With r2SCAN+rVV10, we obtain for thortveitite-type Co2O7P2 a highest spin moment of any atom of 2.678 μB.

With rVV10, we obtain for S2Si (P42/nmc) a volume per atom of 21.2 Å³/atom. Experimentally, S2Si (I-42d) has a volume of 21.34 Å³/atom (diffraction).

Calculations on electrons in the conduction band of C8N8Ni2W (I4/mcm) with r2SCAN+SOC (remark: The undoped crystal's own electrons and holes change the coefficient by 10 μV/K or more up to 10¹⁸ per cm³ at 900 K, and the second set's often at heavier doping and lower temperature too. Those values hang on the gap, and on giving electrons and holes the same relaxation time. r2SCAN usually makes a gap too narrow) yield a maximum power factor divided by relaxation time at 300 K of 4.0 ×10¹⁰ W/(m K² s).

Calculations on BiO3Sc (C2/m) with DFT-LDA yield a computed VBM–CBM gap of 2.32 eV.

Calculations on PdPtZr (Cmcm) with r2SCAN meta-GGA yield an E_form of -0.99 eV/atom.

With r2SCAN meta-GGA, we obtain for Sn3(P2O7)2 (P21/c) (at 300 K) a third- to second-order force ratio F3/F2 in percent at classical thermal displacements of 13, a percentage contribution of four-phonon processes to the scattering of heat-carrying phonons of 16 and a 100 × κC/(κP + κC) of 18.

With r2SCAN+rVV10, we obtain for a neutral nickel-on-iron antisite (Ni_Fe) (next to 4 Co, 4 Ni and 4 Pt) in CoFe2Ni3Pt2 (P4mm) (32-atom cell) an average DOS within approximately ±0.4 eV of the Fermi level of 0.717 states/eV per atom, an electron spin polarization in an energy window around EF of -55.76 %, a M_tot per cell of 41.84 μB and a highest spin moment of any atom of 3.306 μB.

With r2SCAN meta-GGA, we obtain for Ca2CdTeO6 (P21/c) a VB1–VB2 splitting of 0.00 eV.

Calculations on Cl7Nb3O2Ti (C2/c) with r2SCAN+U yield a hole effective mass along [010] of 3.6 m_0, an effective hole mass along a direction 6° from the a axis of 3.8 m_0 and a mh at 6° to the (001) plane normal of 5.2 m_0.

With r2SCAN meta-GGA, we obtain for Cu2GaIrSc4 (R-3m) a Ga 4s PDOS per atom integrated over occupied states of 1.3, a normalized first moment of the occupied Ga 4s projected density of states about EF of -6.63 eV, a Ga 4p PDOS per atom integrated over occupied states of 2.9 and a normalized first moment of the occupied Ga 4p projected density of states about EF of -2.30 eV.

Calculations on hole carriers in O6PdSr2Zr (P21/c) with r2SCAN+SOC (remark: The undoped crystal's own electrons and holes change the coefficient by 10 μV/K or more up to 10¹⁸ per cm³ at 900 K, and the second set's often at heavier doping and lower temperature too. Those values hang on the gap, and on giving electrons and holes the same relaxation time. r2SCAN usually makes a gap too narrow. HSE06 gives these bands a gap of 2.92 eV) yield a Seebeck coefficient at 600 K and a carrier concentration of 1e+18 cm⁻³ of 837 μV K⁻¹, a Seebeck coefficient at 600 K and a carrier concentration of 1e+19 cm⁻³ of 639 μV K⁻¹, a Seebeck coefficient at 600 K and a carrier concentration of 1e+20 cm⁻³ of 441 μV K⁻¹ and a Seebeck coefficient at 600 K and a carrier concentration of 1e+21 cm⁻³ of 245 μV K⁻¹.

With HSE12, we obtain for Al3MnNi2 (P4/mmm) an average DOS within approximately ±0.2 eV of the Fermi level of 0.240 states/eV per atom, an electron spin polarization in an energy window around EF of 1.94 % and a highest spin moment of any atom of 3.596 μB.

With r2SCAN+rVV10, we obtain for AsSn3 (Pmm2) a ħω_p of 6.26 eV, an rms band velocity at the Fermi level of 10.0 ×10⁵ m/s, a ρ0λ product of 13.6 ×10⁻¹⁶ Ω m², a lowest plasma frequency ωp of 5.40 eV, a Drude plasma energy (maximum over directions) of 6.83 eV and a resistivity scaling figure of merit ρλ for the best axis of 12.3 ×10⁻¹⁶ Ω m².

Calculations on MoO(PO4) (P-1) with r2SCAN+U yield a volume per atom of 12.8 Å³/atom. When MoO(PO4) (Cc) is measured, the volume is 12.23 Å³/atom (300 K, diffraction).

Calculations on Au2La3Mg3Pt (P-62m) with r2SCAN meta-GGA yield an elastic constant C11 of 84.2 GPa, an elastic constant C12 of 47.2 GPa, an elastic constant C13 of 60.4 GPa, an elastic constant C33 of 88.9 GPa and an elastic constant C44 of 28.4 GPa.

Calculations on a-Sn26.1Ga5.6In3.1O65.2 with r2SCAN with HSE06's shift (remark: a learned potential made the glass) yield a computed Tauc band gap of 2.37 eV and a refractive index at a wavelength of 633 nm of 2.024.